Computed values

Sc3Hf2Co2Pd4In2Sb3 in I-4m2 (double counting: fixed, bands: pbesol, kelvin: 600) was studied in PBEsol+DMFT at 600 K with a fixed double counting, where its minimum of the magnetic-ion character at the VBM and at the CBM (DMFT, 0 if gapless or if the gap is set by a wide band) equals 0.00 %.

Within r²SCAN, rhombohedral Rb6IF12 in No. 148 is found to have an avg. Bader charge (Rb) of 0.91 e, an avg. Bader charge (I) of 3.10 e and an avg. Bader charge (F) of -0.71 e.

CsNb(PO4)2 in C2/m was studied in r²SCAN, where its formation energy relative to the convex hull equals 0.0 meV atom⁻¹, its cohesion energy equals 5.67 eV/atom and its density ρ equals 3.40 g/cm³.

Within r²SCAN, Np2O5 in C2/c is found to have an electron density-of-states effective mass of 7.2 m₀, an effective density of states for electrons at room temperature of 4.8e+20 cm^-3, an energy of the next same-spin conduction band above the lowest conduction band of 0.00 eV, a hole effective mass of 8.7 m₀, a DOS effective mass m*_DOS (holes) of 6.2 m₀ and an effective valence band density of states (300 K) of 3.8e+20 cm^-3.

triclinic TaAsO4 in No. 2 was studied in r²SCAN, where its formation energy relative to the convex hull equals 24 meV atom⁻¹, its cohesion energy equals 6.01 eV/atom, its density ρ equals 6.51 g/cm³ and its SOC-corrected formation energy equals -2.304 eV/atom.

K2SBr3Cl3 in Fmm2 was studied in WC, where its CBM effective mass equals 0.38 m₀.

Within HSE06+D3(BJ), 2H beta-GaSe is found to have a theoretical direct gap Eg,dir of 1.740 eV. Experimentally, GaSe (P63/mmc) has a smallest direct gap of 1.97 eV (powder, diffuse reflectance).

P-type carriers in orthorhombic SnF2 was studied in HSE06 + spin-orbit coupling, where its thermopower S with 1e+18 carriers/cm³ at 900 K equals 676 μV K⁻¹, its thermopower S with 1e+19 carriers/cm³ at 900 K equals 478 μV K⁻¹, its thermopower S with 1e+20 carriers/cm³ at 900 K equals 284 μV K⁻¹ and its thermopower S with 1e+21 carriers/cm³ at 900 K equals 115 μV K⁻¹.

Pd5Cu2Al in Pbam was studied in r²SCAN, where its occupation n_4d per Pd atom equals 9.4, its barycentre of the filled part of the Pd 4d band referenced to the Fermi energy equals -2.85 eV, its occupation n_3d per Cu atom equals 9.7, its barycentre of the filled part of the Cu 3d band referenced to the Fermi energy equals -2.23 eV, its occupation n_3p per Al atom equals 2.0 and its barycentre of the filled part of the Al 3p band referenced to the Fermi energy equals -4.11 eV.

Within HSE06 + spin-orbit coupling, orthorhombic Sc2Pt3Si2 in No. 55 is found to have an intrinsic carrier concentration at room temperature of 5e+20 cm^-3, an intrinsic carrier concentration at 600 K of 5.5e+20 cm^-3 and an intrinsic carrier concentration at 900 K of 6.3e+20 cm^-3.

CCTO (CaCu3Ti4O12) (T/K = 600) was studied in r²SCAN, where its frequency at which the normalised accumulated lattice thermal conductivity for 100 nm crystallites reaches 50% equals 122 cm^-1 and its frequency at which the normalised accumulated lattice thermal conductivity for 100 nm crystallites reaches 90% equals 327 cm^-1.

Within r²SCAN, cubic Y4CoGa12 in No. 229 is found to have a Bader volume averaged over Y sites of 15.3 Å3, a Bader volume averaged over Co sites of 15.0 Å3 and a Bader volume averaged over Ga sites of 19.4 Å3.

Within r2SCAN+rVV10, a self-trapped electron in Na2PbI4 in Cmmm is found to have an energy gain upon self-trapping of 0.51 eV, a depth of the level below the bottom of the conduction band of 1.69 eV, a lattice deformation energy of 1.18 eV and a hopping activation energy Ea of 0.21 eV.

trigonal NaScF4 in No. 144 was studied in r2SCAN + spin-orbit coupling, where its spin-orbit-induced spin splitting in the valence band equals 4 meV and its spin-splitting energy ΔE (CB) equals 6 meV.

Interstitial Te in BaGeTeO6 in P-6c2 was studied in HSE06, where its (4+/3+) level relative to the valence band maximum equals 0.87 eV, its (4+/3+) level's depth below the conduction band minimum equals 4.08 eV, its (3+/2+) level relative to the valence band maximum equals 1.19 eV, its (3+/2+) level's depth below the conduction band minimum equals 3.75 eV, its (2+/+) level relative to the valence band maximum equals 3.03 eV and its (2+/+) level's depth below the conduction band minimum equals 1.91 eV.

Within r2SCAN + spin-orbit coupling, monoclinic Co3Ni4Ir in No. 12 is found to have an anisotropy field of 4.5 T, a κ (magnetic hardness) of 1.39, a theoretical maximum energy product of 277 kJ/m³ and a total spin magnetisation (μ₀M_spin) of 1.18 T.